- ordered Mg0.5Zn0.5Se (Cm), Zn on the Se site (ZnSe), 2a site at (0.93, 0, 0.32): HSE06 hybrid DFT (remark: further charges may be stable) ε(2+/+) − E_v 1.59 eV, E_c − ε(2+/+) 1.41 eV, ε(+/0) − E_v 1.73 eV, E_c − ε(+/0) 1.27 eV, ε(0/−) − E_v 2.78 eV, E_c − ε(0/−) 0.22 eV
- B12 Ga3 I1 K3 S12 Sm1 (P6_322): r2SCAN meta-GGA (remark: without LO-TO splitting) ω_max(Γ) 1008 1/cm
- C3 Si3 Ti4 V2 (C2/c): r2SCAN meta-GGA average atomic basin volume of titanium from Bader analysis 9.0 Å3, average atomic basin volume of vanadium from Bader analysis 9.0 Å3, average atomic basin volume of silicon from Bader analysis 19.1 Å3, average atomic basin volume of carbon from Bader analysis 11.8 Å3
- S2 Se1 Y2 (Immm), fixed Bi2S2Se cell: PBE0-1/3 calculated electronic band gap 4.25 eV
- (11-23) Be1 Ir2 Pt6 Si3 surface (R3m): r2SCAN meta-GGA γ_surf 2.15 J/m^2
- Mn1 Ni1 Se2 (P-3m1), at a temperature of 300 K: r2SCAN meta-GGA percentage ratio of third-order to harmonic forces under classical thermal sampling 21, percentage contribution of four-phonon processes to the scattering of heat-carrying phonons 15, Wigner coherence term as a percentage of total κ_L 5
- O8 Pd3 Ti1 (Pm): r2SCAN meta-GGA net magnetization 0.00 μ_B/atom
- Co2 Mg1 Si2 Sr1 (P-3m1): HSEsol (remark: doubtful) min. optical phonon freq. at Γ (imag. as negative) 102.9 1/cm
- alpha-NbPd3: MACE-MPA-0 (machine-learned potential) average volume per atom 15.7 Å³/atom; vs observed: volume = 15.01 Å³/atom (diffraction)
- CaCo3Ti4O12 (Im-3): r2SCAN+U average volume per atom 10.3 Å³/atom
- Ag2InSe3 (Cc): r2SCAN+rVV10 ħω_p 2.36 eV, √⟨v_F²⟩ 3.34 ×10⁵ m/s, resistivity–mean free path product (ρλ) 31.8 ×10⁻¹⁶ Ω m², minimum unscreened plasma frequency 2.01 eV, Drude plasma energy (maximum over directions) 2.78 eV, ρλ product along the best axis 22.6 ×10⁻¹⁶ Ω m²
- Cl1 Dy1 H2 O2 (P2_1/m), p-type transport: r2SCAN with spin–orbit coupling maximum power factor divided by relaxation time at 300 K with a Seebeck coefficient magnitude of at least 100 μV/K 7.8 ×10¹⁰ W/(m K² s)